Calculated properties

| compound | symmetry | case | method | remark | result | measured |
|---|---|---|---|---|---|---|
| Pb3Hf2TiO9 | P3m1 | Sb substituting for Hf (site 1 of 2), 1 in 4 | LAK | - | net spin moment of the cell 1 μB; largest spin moment on one atom 0.260 μB | - |
| LiHo3Ge2O8F2 | C2/c | - | r2SCAN | - | electrons per atom (filled shells, Ho 5d) 1.1; band centre from the valence band top (filled shells, Ho 5d) -2.78 eV; electrons per atom (filled shells, Ge 4s) 0.5; band centre from the valence band top (filled shells, Ge 4s) -6.29 eV; electrons per atom (filled shells, Ge 4p) 1.0; band centre from the valence band top (filled shells, Ge 4p) -3.53 eV | - |
| NbN | Pm-3m | - | SevenNet-0 (machine-learned potential) | - | lowest optical phonon at the zone centre (negative if imaginary) -45.65 cm⁻¹ | - |
| Fm-3m LaSb(100) on Pm-3m CuAu3(100) | - | - | r2SCAN+rVV10 | - | work of separation 1.83 J/m²; shortest distance across 2.72 Å; contact potential -1.20 eV | - |
| ScSb3S6 | P21/m | - | r2SCAN+rVV10 | - | shear modulus 18.8 GPa; Young's modulus 47.8 GPa; Poisson ratio 0.27; density 4.28 g/cm³; hydrostatic bulk modulus 31.9 GPa; universal anisotropy index 1.8 | - |
| tetragonal PtZn3 | I4/mmm, #139 | (112) surface plane, sites: 1 | RPA, on RPBE's structures | - | adsorption energy of H in the RPA -0.20 eV | - |
| tetragonal TiCuSn2 | P4/nmm, #129 | - | r2SCAN | - | mean Bader basin volume (Ti) 12.4 Å³; mean Bader basin volume (Cu) 14.8 Å³; mean Bader basin volume (Sn) 23.7 Å³ | - |
| Na2Cu3Ge4O12 | P-1 | - | r2SCAN | - | volume 12.2 Å³/atom | volume 12.12 Å³/atom (298 K, diffraction) |
| monoclinic LiCaBr3 | P2_1/m, #11 | - | r2SCAN+rVV10 | - | energy above hull 15 meV/atom; cohesive energy 3.71 eV/atom; density 3.29 g/cm³ | - |
| K2AuLiTe2 | C2/m | - | HSE06 | - | calculated band gap 2.30 eV | - |
| rhombohedral Fe5Co3 | R-3m, #166 | - | r2SCAN | - | wavelength (dip in reflectance) 420 nm; reflectance (dip in reflectance) 51 % | - |
| MgHg3S4 | P-43m | - | DD-r2SCANH with spin-orbit coupling | - | calculated band gap 1.53 eV | - |
| rhombohedral Sr4CoAg3 | R-3m, #166 | - | r2SCAN | not the ground state | elastic constant C13 20.11 GPa; elastic constant C33 49.62 GPa; elastic constant C44 14.45 GPa; largest spin moment on one atom 1.981 μB; Poisson's ratio (Hill average) 0.292; longitudinal speed of sound in a polycrystal 3.079 km/s | - |
| tetragonal ordered BaIn2Ga0.5Al1.5 | P-4m2, #115 | - | r2SCAN | - | permittivity at 633 nm (ε1) 2.6; permittivity at 633 nm (ε2) 28 | - |
| monoclinic La2Co | C2/m, #12 | - | r2SCAN+rVV10 | - | states at the Fermi level 0.62 per eV per atom | - |
| monoclinic FrPu2Cl6 | C2/m, #12 | - | HSE06 | - | calculated least direct gap 0.64 eV | - |
| tetragonal CuTcO4 | I-4, #82 | (112) surface plane | r2SCAN+U | - | surface energy 0.18 J/m2 | - |
| cubic Sc2IrCo | Fm-3m, #225 | (110) surface plane, film thickness 11.1 Å | HSE06 | - | magnetic moment 0.16 μB/atom | - |
| hexagonal Th6RuTe2 | P-62m, #189 | - | r2SCAN+rVV10 | - | field gradient Vzz (Ru) 9.04 ×10²¹ V/m²; field gradient's asymmetry (Ru) 0.00; quadrupole coupling size (Ru) 101 MHz; highest NQR line (Ru) 30.2 MHz; field gradient Vzz (Te) -7.39 ×10²¹ V/m²; field gradient's asymmetry (Te) 0.00 | - |
| rhombohedral BiAsTeSe2 | R3m, #160 | - | r2SCAN+rVV10 and r2SCAN | - | electron Frohlich coupling 0.317; electron polaron binding 5.8 meV; electron polaron mass 0.12 m_e; hole Frohlich coupling 0.455; hole polaron binding 8.5 meV; hole polaron mass 0.28 m_e | - |
| monoclinic Na3SbO4 | P2/c, #13 | - | r2SCAN's bands fitted to HSE06's (with spin-orbit coupling) | - | band gap of the bands used, in HSE06 with spin-orbit coupling 4.16 eV | - |
| triclinic Cu(AsF6)2 | P-1, #2 | - | r2SCAN+rVV10 | - | highest phonon frequency 789 cm-1; highest longitudinal phonon frequency at gamma 789 cm-1; mean phonon frequency 347 cm-1; Debye temperature of the mean phonon frequency 665 K; widest phonon gap 72 cm-1; zero point energy 64.4 meV/atom | - |
| rhombohedral InGa6N7 | R3m, #160 | [1-100] axis strained by -1.5%, remaining dimensions unchanged | r2SCAN | - | hole mass (harmonic mean over directions) 0.610 m_e; energy relative to the unstrained cell 3.063 meV/atom; uniaxial stress, positive in tension -5.216 GPa | - |
| triclinic C30H22Fe2N4O4 | P-1, #2 | - | r2SCAN | - | r2SCAN gap without the coupling 3.14 eV | - |
| rhombohedral CdAl4As4S | R3m, #160 | - | r2SCAN | signs depend on the cell's orientation | Pockels coefficient (r33) 1.54 pm/V; Pockels coefficient (r22) -1.04 pm/V; Pockels coefficient (r51) -0.97 pm/V; Pockels coefficient (r13) -0.85 pm/V | - |
| CsRb(O2)2 | C2/m | - | HSE06 | - | sizes of the largest moments within atomic spheres (O) 0.32 μB | - |
| tetragonal K2PdBr4 | P4/mmm, #123 | - | r2SCAN and r2SCAN+rVV10 | - | static dielectric constant 5.0 | - |
| orthorhombic Ni4PdPt | Pmmm, #47 | - | r2SCAN | - | states at Fermi level with spin-orbit coupling 1.11 per eV per atom | - |
| orthorhombic NiIrGe | Pnma, #62 | - | r2SCAN | - | volume 13.0 Å³/atom | - |
| tetragonal SrNiAgGe2 | I-4m2, #119 | - | r2SCAN | - | mean interband ε2 from 800 to 2500 nm 15 | - |
| cubic Mg2Sn | - | B dopant on a Sn site | r2SCAN with HSE06 band edges | - | transition level above valence band (0/-1) 0.01 eV; transition level below conduction band (0/-1) 0.18 eV | - |
| orthorhombic Y2MoO5 | Pnma, #62 | 300 K | r2SCAN+U | - | median free path (heat carriers) 48 nm; median speed (heat carriers) 3.8 km/s; median lifetime (heat carriers) 12 ps | - |